Simulation summary

Task: estimate the DFT (r2SCAN) result for InGaAsP (No. 115) (under uniaxial strain of -0.75% in the [001] direction).
Answer: lowest optical phonon at the zone centre (negative if imaginary) 52.32 cm⁻¹

Q: What does hybrid DFT (HSE06) give for B11 TiAu (P4/nmm) (+1.12% shear strain between [110] and [001]) (remark: without LO-TO splitting)?
A: The top optical phonon is 305 cm⁻¹.

Task: estimate the r²SCAN+rVV10 result for ordered Mg0.5Zn0.5Te (No. 31).
Answer: non-polar reference's energy above the crystal 157 meV/atom

Task: estimate the r²SCAN with HSE06's shift result for Si0.5Al0.37Ca0.13O1.444N0.16 glass (remark: a learned potential made the glass).
Answer: calculated Tauc gap 6.139 eV and refractive index at 633 nm 1.645

Task: estimate the r²SCAN+rVV10 result for ordered GeTe0.5Se0.5(100) (No. 26) (terminated by half a plane of GeTe, with GeSe beneath, from the bulk band edges).
Answer: surface electron affinity 4.3 eV

Task: estimate the hybrid DFT (HSE06) result for CuNiF2 (No. 166).
Answer: sizes of the largest moments within atomic spheres (Ni) 1.73 μB and sizes of the largest moments within atomic spheres (F) 0.11 μB

Q: What does DFT (LDA) give for a neutral missing hafnium atom (V_Hf) (site 1 of 2) in a sheet of Hf3PtS8 (36-atom supercell) (remark: doubtful: the moment doesn't fit the electron count, so bands are partly filled on this k-mesh)?
A: The net spin moment of the cell is 2.753 μB and the largest spin moment on one atom is 0.392 μB.

Q: What does hybrid DFT (HSE06) give for BaPdTe (No. 194)?
A: The electronic permittivity is 9.29, the refractive index is 3.05, the birefringence is 0.580, the reflectance below the gap is 0.256 and the electronic polarisability is 15.2 Å³ per formula unit.

Q: What does DFT (r2SCAN) give for InAl3N4 (Cm)?
A: The band gap's slope at 300 K (by thermal expansion) is -0.07 meV/K, the band gap's zero point shift (by thermal expansion) is -43 meV and the band gap's shift at 300 K (by thermal expansion) is -53 meV.

Task: estimate the DFT (PBEsol) result for Au3Sn2In (No. 187).
Answer: energy of formation 0.0 eV per atom

Q: What does r²SCAN+rVV10 give for C15HF11N2O2 (No. 36)?
A: The volume is 12 Å³ per atom.

Q: What does DFT (r2SCAN) give for pyrochlore Y2Pt2O7?
A: The bulk modulus is 212 GPa.

Task: estimate the HSE06+SOC result for conduction electrons in SiO2 (No. 182).
Answer: Seebeck coefficient at 900 K (doping 1e+18 per cm³) -564 μV/K, Seebeck coefficient at 900 K (doping 1e+19 per cm³) -366 μV/K and Seebeck coefficient at 900 K (doping 1e+20 per cm³) -180 μV/K

Task: estimate the r²SCAN with HSE06 band edges result for a praseodymium-on-strontium substitution (Pr_Sr) in double perovskite Sr2MgMoO6 (No. 87) (remark: further charges may be stable; Its formation energy is below zero at every Fermi level, so either the crystal takes up this defect in bulk, or a competing phase that would limit it isn't listed; 4f levels left out).
Answer: transition level above valence band (+1/0) 2.94 eV and transition level below conduction band (+1/0) 0.61 eV

Q: What does r²SCAN shifted to the HSE06 gap give for LiYSc4S8 (R3m)?
A: The refractive index at long wavelengths is 2.38, the electronic permittivity is 5.67, the refractive index at 589 nm is 2.54, the birefringence at long wavelengths is 0.013, the birefringence at 589 nm is 0.022 and the Abbe number is 11.

Q: What does DFT (r2SCAN) give for Sr2ZnMnO2S2 (No. 156)?
A: The distance to the next valence band of its spin is 0.11 eV.

Task: estimate the DFT (r2SCAN) result for MgPt3Cu2 (No. 65).
Answer: unscreened plasma energy of free electrons 6.00 eV, least unscreened plasma energy over polarisations 5.00 eV, plasmonic quality −ε1/ε2 at 633 nm 0.46, sunlight absorbed by an opaque piece 33 %, daylight through a 10 nm film 27 % and width of hyperbolic range 0.00 eV

Q: What does DFT (r2SCAN) give for PdSc2NpO8 (No. 65)?
A: The distance to the next valence band of its spin is 0.17 eV.

Task: estimate the DFT (LDA) result for Pd8AgTe2 (C2/m).
Answer: density of states within about 0.4 eV of the Fermi level 0.551 states/eV per atom

Q: What does r²SCAN+rVV10 give for Cs6OCl4 (No. 167)?
A: The mean electron mass is 0.44 electron masses.

Task: estimate the DFT (r2SCAN) result for MgPd6Al (No. 123).
Answer: nearest neighbours (Pd–Pd) 2.71 Å, nearest neighbours (Pd–Al) 2.72 Å and nearest neighbours (Mg–Pd) 2.78 Å

Q: What does HSE06+SOC give for holes in Ca3InP3 (Pnma)?
A: The Seebeck coefficient at 600 K (doping 1e+18 per cm³) is 570 μV/K, the Seebeck coefficient at 600 K (doping 1e+19 per cm³) is 373 μV/K, the Seebeck coefficient at 600 K (doping 1e+20 per cm³) is 190 μV/K and the Seebeck coefficient at 600 K (doping 1e+21 per cm³) is 61 μV/K.

Task: estimate the DFT (r2SCAN) result for Mn4NiIrAl2 (No. 115).
Answer: reflectance (450 nm) 45 %, reflectance (550 nm) 44 %, reflectance (633 nm) 48 % and reflectance (650 nm) 49 %

Task: estimate the r²SCAN+rVV10 result for C2H9BKN (P21/c).
Answer: volume 9 Å³ per atom
Measurements on it find a volume of 10.19 Å³/atom (173 K, diffraction).

Task: estimate the hybrid DFT (HSE06) result for BaLa2Mn3O9 (No. 165).
Answer: calculated band gap 0.0 eV

Q: What does DFT (r2SCAN) give for the Mössbauer hyperfine parameters of 119Sn in ScNi4Sn6 (No. 121)?
A: The mean isomer shift against CaSnO3 or SnO2 is 1.98 mm/s.

Task: estimate the DFT (r2SCAN) result for RhPd2Cu (No. 160).
Answer: states at the Fermi level per eV per atom of its element (Rh 4d) 1.73, states at the Fermi level per eV per atom of its element (Pd 4d) 0.90 and states at the Fermi level per eV per atom of its element (Cu 3d) 0.27

Q: What does DFT (r2SCAN) give for the Ag 3d photoelectron line of Ag2F5 (No. 2) (reference: silver, in space group 225)?
A: The initial state part of the shift is -1.10 eV.

Task: estimate the DFT (r2SCAN) result for Ca3Ru (No. 166) (remark: the magnetic order is undecided).
Answer: largest atomic moment 0.03 μB, magnetisation 0.01 T and size of the spin polarisation at Fermi level 5 %

Q: What does DFT (r2SCAN) give for Ce2NBr (No. 194)?
A: The volume is 22 Å³ per atom.

Task: estimate the DFT (r2SCAN) result for YNbO4 (No. 12).
Answer: volume 15 Å³ per atom
Measurements on YNbO4 (C2/c) find a volume of 12.22 Å³/atom (diffraction).

Task: estimate the MS-PBEl result for TiSi5C6 (No. 156).
Answer: calculated band gap 1.1 eV